According to PET-OMAD-S (machine-learned potential), TaRuN (P4/nmm) has a lowest optical phonon at the zone centre (negative if imaginary) of 61.89 cm⁻¹, a mean linear thermal expansion coefficient at 300 K of 5.610 10⁻⁶/K, a mean Grüneisen parameter at 300 K of 1.733, a heat capacity at constant pressure at 300 K of 62.07 J/(mol K) and an entropy at 298.15 K of 75.33 J/(mol K).
At the DFT (PBEsol) level, ZrSc₃N₄ (Pm3̄m) shows a mean linear thermal expansion coefficient at 300 K of 6.736 10⁻⁶/K, a mean Grüneisen parameter at 300 K of 1.682, a heat capacity at constant pressure at 300 K of 153.12 J/(mol K) and an entropy at 298.15 K of 121.60 J/(mol K).
According to PBEsol, quasi-harmonic to first order, at constant pressure, with the electrons' part, if any, La3Si2As2 (R-3m) has a heat capacity at constant pressure at 300 K by PBEsol of 169.4 J/(mol K).
At the PET-OMAD-S (machine-learned potential) level, GaSb (under 3 GPa pressure) shows a mean linear thermal expansion coefficient at 300 K of 3.146 10⁻⁶/K, a mean Grüneisen parameter at 300 K of 0.404, a heat capacity at constant pressure at 300 K of 47.40 J/(mol K) and an entropy at 298.15 K of 77.40 J/(mol K). As measured, GaSb (F-43m) at ambient pressure has a linear thermal expansion coefficient of 6.35 10⁻⁶/K (300 K, handbook value) and a Grüneisen parameter of 0.75 (high-temperature value, thermal expansion). As measured, GaSb (zincblende, F-43m) at ambient pressure has a heat capacity of 48.6 J/(mol K) (single crystal, 298 K) and a standard entropy of 75 J/(mol K) (298 K).
According to PBEsol, quasi-harmonic to first order, at constant pressure, monoclinic AlNbO₄ has a heat capacity at constant pressure at 300 K by PBEsol of 106.8 J/(mol K). Experimentally, it has a heat capacity of 98.88 J/(mol K) (polycrystal, 273 K, DSC).
According to DFT (PBEsol), TaTiC₂ (P4/mmm) has a mean linear thermal expansion coefficient at 300 K of 5.255 10⁻⁶/K, a mean Grüneisen parameter at 300 K of 1.716, a heat capacity at constant pressure at 300 K of 72.16 J/(mol K) and an entropy at 298.15 K of 64.56 J/(mol K).
According to a learned potential, harmonic, on a structure that the potential relaxed and DFT didn't, Ba3Hf3GeS10 (P-1) has a ratio of the lowest phonon gap's upper edge to its lower (1 if there is no gap) by a learned potential of 1.03, a zero-point energy by a learned potential of 32.0 meV per atom and a vibrational entropy at 298 K by a learned potential of 605 J/(mol K).
At the PET-OMAD-S (machine-learned potential) level, AlB2-type TaB₂ (P6/mmm) (under 9 GPa pressure) shows a lowest optical phonon at the zone centre (negative if imaginary) of 414.2 cm⁻¹, a mean linear thermal expansion coefficient at 300 K of 7.332 10⁻⁶/K, a thermal expansion coefficient across the c axis at 300 K of 1.293 10⁻⁶/K, a thermal expansion coefficient along the c axis at 300 K of 19.41 10⁻⁶/K, a mean Grüneisen parameter at 300 K of 1.990 and a heat capacity at constant pressure at 300 K of 49.29 J/(mol K). Experiment gives TaB2 (AlB2 type, P6/mmm) at ambient pressure a heat capacity of 48.12 J/(mol K). Experiment gives TaB2 (P6/mmm) at ambient pressure a linear thermal expansion coefficient of 8.4 10⁻⁶/K (293 to 1923 K), a linear thermal expansion coefficient of 5.85 10⁻⁶/K (polycrystal, in the basal plane, 298 to 1023 K, high-temperature X-ray diffraction) and a linear thermal expansion coefficient of 7.14 10⁻⁶/K (along c, 300 to 1000 K, X-ray diffraction).